Computed values

a-Si$_{0.78}$K$_{0.22}$O$_{1.67}$ was studied in r2SCAN with HSE06's shift (remark: a learned potential made the glass), where its theoretical E$_{Tauc}$ equals 6.574 eV and its RI at 633 nm equals 1.470.
Within r2SCAN, tetragonal CaLi$_{2}$SiSe$_{4}$ (I$\bar{4}$, tetragonal) (remark: without LO-TO splitting) is found to have a highest phonon wavenumber at q = 0 (without LO–TO splitting) of 411 cm⁻¹.
Within r2SCAN, Y in dilute solid solution in fluorite-type Al$_{2}$Au (remark: it replaces Al) is found to have an E$_{sol}$ at the solubility limit of 1.80 eV, a solute-induced volume change of 17.1 Å³ per solute atom and a strongest impurity–vacancy binding energy (vacancy on a neighbouring site) of 0.78 eV.
Within PBEsol, Sc substituting for Pd in L12 FePd3 (Pm-3m) (1 in 24) is found to have an a of 3.836 angstrom, a mean dopant–neighbour distance over the 12 closest atoms of 2.738 angstrom and a relative change in mean atomic volume of 0.815 %.
Within r2SCAN+rVV10, an alpha-Bi$_{2}$Pt(100) slab (Bi-terminated, with Bi and 2 Pt beneath) is found to have a specific surface energy of 0.90 J/m^2.
ZnTi3N2 (P63/mmc) was studied in r2SCAN, where its 3d-projected local density of states at the Fermi level per eV per zinc atom equals 0.017, its 3d-projected local density of states at the Fermi level per eV per titanium atom equals 0.67 and its 2p-projected local density of states at the Fermi level per eV per nitrogen atom equals 0.038.
Rb2NaRhF6 (Fm-3m) was studied in rev-vdW-DF2, where its V/N equals 15.5 A^3/atom. In the lab, it shows a volume of 15.31 Å³/atom (diffraction).
C12H8Br2S (Pc) was studied in r2SCAN+rVV10, where its avg. Bader charge (C) equals -0.06 e, its avg. Bader charge (H) equals 0.05 e, its avg. Bader charge (S) equals 0.36 e and its avg. Bader charge (Br) equals -0.02 e.
Within r2SCAN, orthorhombic MnTiSi (Pnma, orthorhombic) is found to have a principal EFG component V$_{zz}$ at the Ti site of -1.01 ×10²¹ V/m², a quadrupole asymmetry parameter for titanium of 0.80, an absolute value of the nuclear quadrupole coupling constant of titanium of 6.01 MHz, a frequency of the uppermost Ti NQR line of 1.20 MHz, a principal EFG component V$_{zz}$ at the Mn site of 1.78 ×10²¹ V/m² and a quadrupole asymmetry parameter for manganese of 0.73.
tetragonal Ca$_{2}$K$_{2}$AsP (P$\bar{4}$m2, tetragonal) was studied in PBEsol, where its V/N equals 31.0 A^3/atom.
Within r2SCAN+rVV10, monoclinic NpRbBr$_{6}$ (C2/m, monoclinic) is found to have an energy above hull (E$_{hull}$) of 48 meV per atom, an E$_{coh}$ of 3.33 eV atom⁻¹, a mass per unit volume of 4.64 g/cc and a formation energy with SOC of -1.518 eV atom⁻¹.
Within r2SCAN, tetragonal Nb$_{2}$HfSi$_{2}$ (P4/mbm, tetragonal) is found to have an electronic DOS at the Fermi energy of 0.21 per eV per atom.
Within r2SCAN50, rhombohedral Ca$_{2}$CN$_{2}$O (R$\bar{3}$m, rhombohedral) is found to have a theoretical minimum vertical band gap of 8.452 eV.
orthorhombic FeBiO$_{4}$ (Cmmm, orthorhombic) was studied in r2SCAN, where its Neel temperature equals 160 K and its magnon band width equals 41 meV.
Within r2SCAN, triclinic SnZnCu$_{2}$Te$_{2}$Se$_{2}$ (P1, triclinic) is found to have a magnetization M of 0.00 μB per atom.
tetragonal CuBSe$_{2}$(103) with an orthorhombic SrCaSn(100) overlayer was studied in r2SCAN+rVV10, where its work of separation W$_{sep}$ equals 1.18 J/m^2, its shortest nearest-neighbour distance across the interface equals 2.52 angstrom and its interfacial dipole energy equals -2.39 eV.